Computed values

NiIr3 (space group Imm2) by DFT (r2SCAN) => Im ε_inter at ħω = 0.5 eV 152, Im ε_inter at ħω = 0.75 eV 93, Im ε_inter at ħω = 1 eV 64, Im ε_inter at ħω = 1.25 eV 49, Im ε_inter at ħω = 1.5 eV 43, Im ε_inter at ħω = 2 eV 36
Mn2CrSbS6 (space group P1) by r2SCAN+rVV10 => calculated density 3.88 g/cc, decomposition energy (negative if stable) 68 meV atom⁻¹, E_coh 3.94 eV/atom, Fermi-level density of states 0.15 per eV per atom
trigonal Ti3MoCo2 (space group P-3m1), constrained to the Ti3MoRh2 lattice by DFT (r2SCAN) (remark: doubtful) => net magnetic moment μ 0.1 μ_B/atom
cubic CrSbSe (space group P213) by DFT (r2SCAN) => average frequency weighted by the Cr partial VDOS 210 1/cm, average frequency weighted by the Sb partial VDOS 125 1/cm, average frequency weighted by the Se partial VDOS 154 1/cm
tetragonal MgAl2GeN4 (space group I-42m) by DFT (r2SCAN) => theoretical min. direct gap 3.95 eV
SrZnInGa2 (space group C2) by DFT (r2SCAN) => average volume per atom 22 A^3/atom
Mn3RhAl4 (space group P2/m) by DFT (r2SCAN) => average volume per atom 14 A^3/atom
orthorhombic Ni2Cu (space group Immm) by DFT (r2SCAN) => ħω_p 6.33 eV, Fermi-surface rms average of vF 3.82 ×10⁵ m/s, ρ0λ product 6.65 ×10⁻¹⁶ Ω m², plasma frequency along the direction where it is lowest 6.16 eV, ħω_p (max) 6.63 eV, figure of merit ρλ along the optimal transport axis 5.60 ×10⁻¹⁶ Ω m²
orthorhombic Zr2AgAl (space group Pmm2) by DFT-PBEsol => lowest zone-centre optic mode frequency (negative when imaginary) 78.73 1/cm
Ag2PdPt3S8 (space group P2/m) by hybrid DFT (HSE06) => theoretical min. direct gap 1.05 eV, theoretical band gap including spin-orbit coupling 0.78 eV
orthorhombic KYbMo2O8 (space group Pbcn) by DFT (r2SCAN) => average volume per atom 15 A^3/atom [experiment: volume 15.13 Å³/atom (273 K, diffraction)]
Cs3DyEr2Se6 (space group C2/m) by r2SCAN+rVV10 (remark: 4f levels left out) => energy above the convex hull 1 meV atom⁻¹, calculated density 6.04 g/cc
triclinic C8H6O4S2W (space group P-1) by r2SCAN+rVV10 => mean Bader charge on tungsten atoms 1.68 e, mean Bader charge on hydrogen atoms 0.04 e, mean Bader charge on carbon atoms 0.41 e, mean Bader charge on oxygen atoms -1.16 e, mean Bader charge on sulfur atoms -0.26 e
tetragonal La2TiRh3As4 (space group P-4m2) by DFT (r2SCAN) => C_abs/V of a small sphere in water (400–700 nm) 16 μm²/μm³, C_abs/V of a small sphere in water (700–1350 nm) 5.8 μm²/μm³
trigonal Pd2In3 (space group P-3m1), -2% strain applied along the [11-20] axis by HISS => lowest zone-centre optic mode frequency (negative when imaginary) 90.61 1/cm
P-3m1 La2O2S(01-11) on P42/mnm TiO2(100) by r2SCAN+rVV10 => W_sep 0.750 J m⁻², minimum atom–atom distance between film and substrate 1.71 Å, potential step due to the interface dipole -1.10 eV
Ca5Ga2Sn (space group I4/mcm) by DFT (r2SCAN) => Sn 5p orbital occupancy per atom 4.3, tin 5p band centre (filled states only, Fermi level at zero) -1.54 eV
monoclinic Mg2HgTe3 (space group Cc), Al replacing Mg (AlMg), under growth conditions most conducive to the defect, on the 4a site at (0, 0.08, 0) by r2SCAN+rVV10 with HSE06 band edges => formation energy with the Fermi level at midgap 0.13 eV
KY2NbO6 (space group C2/m), on the lattice of KLa2NbO6 by DFT-PBEsol => lowest zone-centre optic mode frequency (negative when imaginary) -44.92 1/cm
orthorhombic hafnium germanate (HfGeO4) (space group Pmmn) by DFT (r2SCAN) => harmonic mean of the directional hole effective masses 1.365 m₀
Al4ZrTiO10 (space group Amm2), neutral Al vacancy (site 2 of 2), 48-atom cell by r2SCAN+D3(BJ) (remark: doubtful) => theoretical largest gap near EF 1.895 eV
tetragonal ordered Hg0.5Zn0.5Te (space group P-4m2), Li replacing Hg (LiHg) by r2SCAN+rVV10 with HSE06 band edges => (0/-) level relative to the valence band maximum 0.02 eV, (0/-) level's depth below the conduction band minimum 0.95 eV
hexagonal Mn2AuN (space group P63/mmc) by DFT (r2SCAN) => shortest Mn–N bond length 2.07 Å, shortest Mn–Au bond length 2.80 Å
monoclinic C10H10N4O3 (space group C2) by r2SCAN+rVV10 shifted to the HSE06 gap => refractive index at 589 nm at 44° to the c axis 1.67, refractive index nb at 589 nm 2.01, refractive index for 589 nm light polarised at an angle of 44° to the a-axis 2.04